Simulation summary

zirconium monosilicide (No. 221) / DFT (LDA) / V/N: 17.3 Å³ per atom; vs observed: ZrSi (Cmcm): volume = 17.49 Å³/atom (diffraction)
Ag1 Au1 Co6 In4 (No. 156) / DFT-r2SCAN / V/N: 15.5 Å³ per atom
As1 Sb1 Si1 Zn1 (No. 7), 2 + 2 superlattice / PET-OMat-S (machine-learned potential) / V/N: 25.1 Å³ per atom
Ce1 F8 Li2 Sr1 (No. 82) / DFT-r2SCAN / V/N: 13.1 Å³ per atom
coesite (silicon dioxide) (No. 15), +1.6% biaxial strain in the (010) plane / DFT-r2SCAN / V/N: 11.7 Å³ per atom; vs observed: unstrained SiO2 (C2/c): volume = 11.38 Å³/atom (diffraction)
CsLuO2 (R-3m) / PET-MAD-S 1.6 (machine-learned potential) / V/N: 17.6 Å³ per atom
La5 Rh1 Zn4 (No. 123) / DFT-r2SCAN / V/N: 25.7 Å³ per atom
Mn6NiBi2 (P-62m) / DFT-r2SCAN / V/N: 18.7 Å³ per atom
CrCo (P-6m2) / mBEEF / V/N: 10.3 Å³ per atom
HfZrRu2 (P4/mmm) / DFT-r2SCAN / V/N: 17.1 Å³ per atom
Al1 Ga1 Sc1 (No. 187) / DFT-r2SCAN / V/N: 17.7 Å³ per atom
Bi2 Cs1 F7 (No. 65), at 7.5 GPa / AM05 / V/N: 17.6 Å³ per atom
RhAu8 (I4/mmm), +1.5% uniaxial strain along [001] / PET-OMat-S (machine-learned potential) / V/N: 17.5 Å³ per atom
WPd (Pmma) / DFT-PBEsol / V/N: 14.8 Å³ per atom
CaLaMg4 (Immm) / vdW-DF2 / V/N: 29.8 Å³ per atom
Sc4In3N7 (I4/mmm), at 6 GPa / PET-OMAD-S (machine-learned potential) / V/N: 11.4 Å³ per atom
Sb1 Se2 Si1 Y4 (No. 10) / r2SCAN+rVV10 / V/N: 25.7 Å³ per atom
wurtzite GaAs (P63mc), +3% biaxial strain in the (11-20) plane / DFT-HSE06 / V/N: 23.9 Å³ per atom; vs observed: unstrained GaAs (F-43m): volume = 22.59 Å³/atom (diffraction)
AlB2-type chromium diboride (No. 191), +3% biaxial strain in the (0001) plane / PET-OMat-S (machine-learned potential) / V/N: 7.8 Å³ per atom; vs observed: unstrained CrB2 (P6/mmm): volume = 7.82 Å³/atom (diffraction)
In1 Ir1 Lu2 (No. 123) / DFT-r2SCAN / V/N: 21.9 Å³ per atom
Co2 Cu1 O4 Pd1 (No. 10) / SevenNet-l3i5 (machine-learned potential) / V/N: 11.4 Å³ per atom
Ta3Ga4 (Immm) / PET-OMat-S (machine-learned potential) / V/N: 16.5 Å³ per atom
MgCN2 (R-3m), +2.25% biaxial strain in the (0001) plane / DFT-r2SCAN / V/N: 11.2 Å³ per atom
Hf1 O5 W1 (No. 12), -0.5% uniaxial strain along [001] / DFT-r2SCAN / V/N: 14.1 Å³ per atom
Ag2 Cu1 Fe1 O8 Sb2 (No. 81) / DFT-r2SCAN / V/N: 14.9 Å³ per atom
Cr1 W2 (No. 139) / DFT-r2SCAN / V/N: 14.5 Å³ per atom
Co1 Mo1 (No. 51) / MS1 / V/N: 12.6 Å³ per atom
Au2 Co2 O6 Te1 (No. 12), +3% biaxial strain in the (010) plane / CHGNet 0.3.0 (machine-learned potential) / V/N: 14.8 Å³ per atom
RbPSe6 (Pca21) / RPBE (remark: it relaxed far from the starting structure) / V/N: 43.2 Å³ per atom; vs observed: volume = 28.92 Å³/atom (293 K, diffraction)
Y3Al4Si6 (P-3m1) / DFT-r2SCAN / V/N: 19.8 Å³ per atom
Cs1 Ho1 Te2 (No. 166), no spin / r2SCAN+rVV10 / V/N: 38.3 Å³ per atom
ordered Na₀.₅K₀.₅CdAs (No. 99) / WC / V/N: 25.0 Å³ per atom